First-principles data

According to GGA-PBEsol, Cu₂InScO₄ (C2/m) has a lowest optical-branch frequency at the BZ center (negative for an imaginary mode) of 60.63 1/cm, a mean linear thermal expansivity at 300 K of 2.354 ppm/K, a thermodynamic Grüneisen parameter γth at 300 K of 0.366, a heat capacity at 300 K under constant pressure of 160.64 J/(mol K) and an entropy at 298.15 K of 193.52 J/(mol K).
According to PET-OMAD-S (machine-learned potential), NiAl (P2₁3) has a lowest optical-branch frequency at the BZ center (negative for an imaginary mode) of 159.6 1/cm, a mean linear thermal expansivity at 300 K of 11.76 ppm/K, a thermodynamic Grüneisen parameter γth at 300 K of 1.778, a heat capacity at 300 K under constant pressure of 44.80 J/(mol K) and an entropy at 298.15 K of 47.88 J/(mol K). Experiment gives NiAl (B2 (CsCl type), Pm-3m) a linear thermal expansion coefficient of 15.1 10⁻⁶/K. Experiment gives NiAl (Pm-3m) a heat capacity of 45.9 J/(mol K) (300 K). Experiment gives NiAl (cubic, Pm-3m) a standard entropy of 54.1 J/(mol K) (298 K).
At the GGA-PBEsol level, Ba₂ZrTaO₆ (Fm3̄m) shows a lowest optical-branch frequency at the BZ center (negative for an imaginary mode) of 105.1 1/cm, a mean linear thermal expansivity at 300 K of 6.344 ppm/K, a thermodynamic Grüneisen parameter γth at 300 K of 1.385, a heat capacity at 300 K under constant pressure of 208.8 J/(mol K) and an entropy at 298.15 K of 240.4 J/(mol K).
At the GGA-PBEsol level, ordered Mg₀.₄Cd₀.₆Te (I4̄m2) shows a lowest optical-branch frequency at the BZ center (negative for an imaginary mode) of 27.92 1/cm, a thermodynamic Grüneisen parameter γth at 300 K of 0.347, a heat capacity at 300 K under constant pressure of 48.04 J/(mol K) and an entropy at 298.15 K of 89.68 J/(mol K).
According to PET-OMAD-S (machine-learned potential), RbTlO₂ (R3̄m) has a lowest optical-branch frequency at the BZ center (negative for an imaginary mode) of 71.11 1/cm, a mean linear thermal expansivity at 300 K of 16.00 ppm/K, a CTE perpendicular to c at 300 K of 16.10 ppm/K, a c-axis coefficient of thermal expansion (CTE) at 300 K of 15.80 ppm/K, a thermodynamic Grüneisen parameter γth at 300 K of 1.671 and a heat capacity at 300 K under constant pressure of 92.32 J/(mol K).
At the GGA-PBEsol level, α-quartz SiO₂ (P3₂21) (at 1.5 GPa) shows a lowest optical-branch frequency at the BZ center (negative for an imaginary mode) of 129.3 1/cm, a mean linear thermal expansivity at 300 K of 9.961 ppm/K, a CTE perpendicular to c at 300 K of 11.45 ppm/K, a c-axis coefficient of thermal expansion (CTE) at 300 K of 6.979 ppm/K, a thermodynamic Grüneisen parameter γth at 300 K of 0.582 and a heat capacity at 300 K under constant pressure of 45.09 J/(mol K). Measurements on SiO2 (low quartz, P3121) at ambient pressure find a linear thermal expansion coefficient of 14 10⁻⁶/K (along c, 273 to 833 K). Measurements on SiO2 (quartz, P3121) at ambient pressure find a linear thermal expansion coefficient of 14 10⁻⁶/K (quartz sand), a linear thermal expansion coefficient of 13.71 10⁻⁶/K (single crystal, in the basal plane, 298 K), a Grüneisen parameter of 0.71 (298 K) and a heat capacity of 45 J/(mol K) (298 K).
At the PET-OMAD-S (machine-learned potential) level, Ti₃SnC (Pm3̄m) shows a lowest optical-branch frequency at the BZ center (negative for an imaginary mode) of 171.9 1/cm, a mean linear thermal expansivity at 300 K of 7.738 ppm/K, a thermodynamic Grüneisen parameter γth at 300 K of 1.459, a heat capacity at 300 K under constant pressure of 106.30 J/(mol K) and an entropy at 298.15 K of 123.50 J/(mol K).
According to GGA-PBEsol, SrMg₄Ge₃ (P4/mmm) has a lowest optical-branch frequency at the BZ center (negative for an imaginary mode) of 68.98 1/cm, a mean linear thermal expansivity at 300 K of 16.18 ppm/K, a thermodynamic Grüneisen parameter γth at 300 K of 1.435, a heat capacity at 300 K under constant pressure of 192.00 J/(mol K) and an entropy at 298.15 K of 266.72 J/(mol K).
At the GGA-PBEsol level, WB₂ (Pmmn) shows a lowest optical-branch frequency at the BZ center (negative for an imaginary mode) of 172.1 1/cm, a mean linear thermal expansivity at 300 K of 3.909 ppm/K, a thermodynamic Grüneisen parameter γth at 300 K of 1.342, a heat capacity at 300 K under constant pressure of 48.12 J/(mol K) and an entropy at 298.15 K of 40.77 J/(mol K). In experiments on WB2 (P63/mmc), the linear thermal expansion coefficient is 4.2 10⁻⁶/K (along c, 300 K, high-temperature X-ray powder diffraction).
At the GGA-PBEsol level, W₃Ta (Pm3̄n) shows a lowest optical-branch frequency at the BZ center (negative for an imaginary mode) of 95.03 1/cm, a mean linear thermal expansivity at 300 K of 4.972 ppm/K, a thermodynamic Grüneisen parameter γth at 300 K of 1.737, a heat capacity at 300 K under constant pressure of 98.20 J/(mol K) and an entropy at 298.15 K of 143.92 J/(mol K).
According to r²SCAN, Cr3Si-type Nb₃Sb (at 2 GPa) has a lowest optical-branch frequency at the BZ center (negative for an imaginary mode) of 114.5 1/cm, a mean linear thermal expansivity at 300 K of 6.473 ppm/K, a thermodynamic Grüneisen parameter γth at 300 K of 1.700, a heat capacity at 300 K under constant pressure of 96.16 J/(mol K) and an entropy at 298.15 K of 125.12 J/(mol K). Experiment gives Nb0.75Sb0.25 (alloy, Pm-3n) at ambient pressure a heat capacity of 24.45 J/(mol K) (300 K, heat-pulse calorimetry).
According to GGA-PBEsol, ordered Mg₀.₅Zn₀.₅Cu (Fm3̄m) has a lowest optical-branch frequency at the BZ center (negative for an imaginary mode) of 125.8 1/cm, a mean linear thermal expansivity at 300 K of 21.40 ppm/K, a thermodynamic Grüneisen parameter γth at 300 K of 2.271, a heat capacity at 300 K under constant pressure of 49.28 J/(mol K) and an entropy at 298.15 K of 70.42 J/(mol K).
According to GGA-PBEsol, ZrCuGaAl (Pmmm) has a lowest optical-branch frequency at the BZ center (negative for an imaginary mode) of 104.1 1/cm, a mean linear thermal expansivity at 300 K of 12.31 ppm/K, a thermodynamic Grüneisen parameter γth at 300 K of 1.827, a heat capacity at 300 K under constant pressure of 96.08 J/(mol K) and an entropy at 298.15 K of 129.36 J/(mol K).
According to GGA-PBEsol, Heusler YCu₂In has a lowest optical-branch frequency at the BZ center (negative for an imaginary mode) of 107.7 1/cm, a mean linear thermal expansivity at 300 K of 15.90 ppm/K, a thermodynamic Grüneisen parameter γth at 300 K of 2.004, a heat capacity at 300 K under constant pressure of 100.28 J/(mol K) and an entropy at 298.15 K of 160.36 J/(mol K).
According to r²SCAN, ScSi₂NbO₈ (I4̄m2) has a lowest optical-branch frequency at the BZ center (negative for an imaginary mode) of 137.7 1/cm, a mean linear thermal expansivity at 300 K of 3.152 ppm/K, a thermodynamic Grüneisen parameter γth at 300 K of 0.825, a heat capacity at 300 K under constant pressure of 197.0 J/(mol K) and an entropy at 298.15 K of 160.1 J/(mol K).
According to GGA-PBEsol, NbIrCuAl (F4̄3m) has a lowest optical-branch frequency at the BZ center (negative for an imaginary mode) of 97.81 1/cm, a mean linear thermal expansivity at 300 K of 11.20 ppm/K, a thermodynamic Grüneisen parameter γth at 300 K of 2.705, a heat capacity at 300 K under constant pressure of 95.52 J/(mol K) and an entropy at 298.15 K of 142.64 J/(mol K).
At the r²SCAN level, ordered Sn₀.₅Si₀.₅HfO₄ (Immm) shows a lowest optical-branch frequency at the BZ center (negative for an imaginary mode) of 57.77 1/cm, a mean linear thermal expansivity at 300 K of 4.135 ppm/K, a thermodynamic Grüneisen parameter γth at 300 K of 1.072, a heat capacity at 300 K under constant pressure of 108.54 J/(mol K) and an entropy at 298.15 K of 99.78 J/(mol K).
At the GGA-PBEsol level, WPd₂ (Immm) shows a lowest optical-branch frequency at the BZ center (negative for an imaginary mode) of 121.8 1/cm, a mean linear thermal expansivity at 300 K of 7.657 ppm/K, a thermodynamic Grüneisen parameter γth at 300 K of 2.281, a heat capacity at 300 K under constant pressure of 73.44 J/(mol K) and an entropy at 298.15 K of 102.15 J/(mol K).
According to GGA-PBEsol, CuHg₂BS₄ (I4̄) has a lowest optical-branch frequency at the BZ center (negative for an imaginary mode) of 34.51 1/cm, a mean linear thermal expansivity at 300 K of 7.566 ppm/K, a thermodynamic Grüneisen parameter γth at 300 K of 0.995, a heat capacity at 300 K under constant pressure of 174.16 J/(mol K) and an entropy at 298.15 K of 257.20 J/(mol K).
According to r²SCAN, MgO (P6₃/m) has a lowest optical-branch frequency at the BZ center (negative for an imaginary mode) of 134.7 1/cm, a mean linear thermal expansivity at 300 K of 3.575 ppm/K, a thermodynamic Grüneisen parameter γth at 300 K of 0.502, a heat capacity at 300 K under constant pressure of 35.90 J/(mol K) and an entropy at 298.15 K of 30.34 J/(mol K). In experiments on MgO (Fm-3m), the heat capacity is 37.15 J/(mol K) (single crystal, 298 K, macrocrystal). In experiments on MgO (NaCl type, Fm-3m), the linear thermal expansion coefficient is 13.8 10⁻⁶/K. In experiments on MgO (cubic, Fm-3m), the standard entropy is 27 J/(mol K). In experiments on MgO (phase not stated), the Grüneisen parameter is 1.52 (thermodynamic gamma).
At the r²SCAN level, HfRu2Ge (Fm-3m) shows a lowest optical-branch frequency at the BZ center (negative for an imaginary mode) of 175.3 1/cm, a mean linear thermal expansivity at 300 K of 7.162 ppm/K, a thermodynamic Grüneisen parameter γth at 300 K of 1.947, a heat capacity at 300 K under constant pressure of 95.04 J/(mol K) and an entropy at 298.15 K of 123.68 J/(mol K).
At the r²SCAN level, BeCdSi2As4 (I-4) shows a lowest optical-branch frequency at the BZ center (negative for an imaginary mode) of 78.63 1/cm, a mean linear thermal expansivity at 300 K of 5.729 ppm/K, a thermodynamic Grüneisen parameter γth at 300 K of 0.766, a heat capacity at 300 K under constant pressure of 174.96 J/(mol K) and an entropy at 298.15 K of 220.08 J/(mol K).
According to GGA-PBEsol, ordered In₀.₇₅Al₀.₂₅As₀.₅Sb₀.₅ (Fmm2) has a lowest optical-branch frequency at the BZ center (negative for an imaginary mode) of 44.61 1/cm, a mean linear thermal expansivity at 300 K of 4.745 ppm/K, a thermodynamic Grüneisen parameter γth at 300 K of 0.557, a heat capacity at 300 K under constant pressure of 47.40 J/(mol K) and an entropy at 298.15 K of 78.52 J/(mol K).
At the PET-OMAD-S (machine-learned potential) level, scheelite-type ScVO₄ (I4₁/a) shows a lowest optical-branch frequency at the BZ center (negative for an imaginary mode) of 177.8 1/cm, a mean linear thermal expansivity at 300 K of 6.935 ppm/K, a thermodynamic Grüneisen parameter γth at 300 K of 1.160, a heat capacity at 300 K under constant pressure of 111.54 J/(mol K) and an entropy at 298.15 K of 103.50 J/(mol K). Experiment gives ScVO4 (zircon, I41/amd) a linear thermal expansion coefficient of 12.95 10⁻⁶/K (along c, 293 to 1473 K, high-temperature XRD).
According to PET-OMAD-S (machine-learned potential), ZrRu₂Sn (Fm3̄m) has a lowest optical-branch frequency at the BZ center (negative for an imaginary mode) of 184.7 1/cm, a mean linear thermal expansivity at 300 K of 7.221 ppm/K, a thermodynamic Grüneisen parameter γth at 300 K of 1.792, a heat capacity at 300 K under constant pressure of 94.68 J/(mol K) and an entropy at 298.15 K of 121.20 J/(mol K).
At the GGA-PBEsol level, Sc₃InO (Pm3̄m) shows a lowest optical-branch frequency at the BZ center (negative for an imaginary mode) of 152.4 1/cm, a mean linear thermal expansivity at 300 K of 10.88 ppm/K, a thermodynamic Grüneisen parameter γth at 300 K of 1.596, a heat capacity at 300 K under constant pressure of 114.90 J/(mol K) and an entropy at 298.15 K of 135.90 J/(mol K).
According to PET-OMAD-S (machine-learned potential), TaAl₃ (Pm3̄m) has a lowest optical-branch frequency at the BZ center (negative for an imaginary mode) of 189.8 1/cm, a mean linear thermal expansivity at 300 K of 12.91 ppm/K, a thermodynamic Grüneisen parameter γth at 300 K of 1.956, a heat capacity at 300 K under constant pressure of 92.32 J/(mol K) and an entropy at 298.15 K of 120.60 J/(mol K). Experimentally, TaAl3 (I4/mmm) has a linear thermal expansion coefficient of 11.7 10⁻⁶/K.
At the PET-OMAD-S (machine-learned potential) level, SnSiGe2 (P-4m2) shows a lowest optical-branch frequency at the BZ center (negative for an imaginary mode) of 55.18 1/cm, a mean linear thermal expansivity at 300 K of 4.503 ppm/K, a CTE perpendicular to c at 300 K of -3.514 ppm/K, a c-axis coefficient of thermal expansion (CTE) at 300 K of 20.54 ppm/K, a thermodynamic Grüneisen parameter γth at 300 K of 0.523 and a heat capacity at 300 K under constant pressure of 91.80 J/(mol K).
At the PET-OMAD-S (machine-learned potential) level, Y₃AlO (Pm3̄m) shows a lowest optical-branch frequency at the BZ center (negative for an imaginary mode) of 152.1 1/cm, a mean linear thermal expansivity at 300 K of 10.78 ppm/K, a thermodynamic Grüneisen parameter γth at 300 K of 1.476, a heat capacity at 300 K under constant pressure of 114.50 J/(mol K) and an entropy at 298.15 K of 147.65 J/(mol K).
According to PET-OMAD-S (machine-learned potential), SnSiO4 (P2/c) has a lowest optical-branch frequency at the BZ center (negative for an imaginary mode) of 152.3 1/cm, a mean linear thermal expansivity at 300 K of 4.669 ppm/K, a thermodynamic Grüneisen parameter γth at 300 K of 1.130, a heat capacity at 300 K under constant pressure of 100.80 J/(mol K) and an entropy at 298.15 K of 79.80 J/(mol K).
At the PET-OMAD-S (machine-learned potential) level, ordered BaS₀.₂₅Se₀.₇₅ (P4/mmm) shows a lowest optical-branch frequency at the BZ center (negative for an imaginary mode) of 36.25 1/cm, a mean linear thermal expansivity at 300 K of 14.75 ppm/K, a CTE perpendicular to c at 300 K of 15.57 ppm/K, a c-axis coefficient of thermal expansion (CTE) at 300 K of 13.09 ppm/K, a thermodynamic Grüneisen parameter γth at 300 K of 1.489 and a heat capacity at 300 K under constant pressure of 49.80 J/(mol K).
According to PET-OMAD-S (machine-learned potential), MgLa3O (Pm-3m) has a lowest optical-branch frequency at the BZ center (negative for an imaginary mode) of 48.35 1/cm, a mean linear thermal expansivity at 300 K of 13.15 ppm/K, a thermodynamic Grüneisen parameter γth at 300 K of 1.408, a heat capacity at 300 K under constant pressure of 121.80 J/(mol K) and an entropy at 298.15 K of 225.45 J/(mol K).